crystal & symmetry & case & experiment & functional & volume [Å^3/atom] \\
\hline
D022 Al$_3$Ta & #139 & - & volume = 15.75 Å³/atom (293 K, diffraction) & PET-MAD (a learned potential that was trained on r2SCAN), at its own relaxed structure and not DFT's & 16 \\
tetragonal Fe$_2$Si$_2$Sm & #139 & - & - & r²SCAN & 16 \\
Mn2Ge3S2Se3 & R3m & at 0.5 GPa & - & PBEsol & 19 \\
orthorhombic CsPt$_5$SnTe$_2$ & #65 & - & - & r²SCAN & 24 \\
Hf2InC & R-3m & - & - & r²SCAN & 18 \\
CaSn0.25Zr0.75O3 & Pnma & random alloy & - & r²SCAN & 13 \\
monoclinic TiC$_5$H$_5$Cl$_3$ & #11 & - & volume = 14.71 Å³/atom (296 K, diffraction) & r2SCAN+rVV10 & 14 \\
tetragonal GaGeIr$_2$Sr$_2$ & #99 & - & - & r²SCAN & 23 \\
GaAl2N2P & Cm & - & - & PBEsol & 13 \\
tetragonal Co$_5$Pd$_3$ & #129 & - & - & r²SCAN & 13 \\
trigonal As$_2$Se$_5$Sn$_2$ & #156 & - & - & r2SCAN+rVV10 & 25 \\
Tl5MnBr8 & C2 & - & - & r2SCAN+U+rVV10 & 32 \\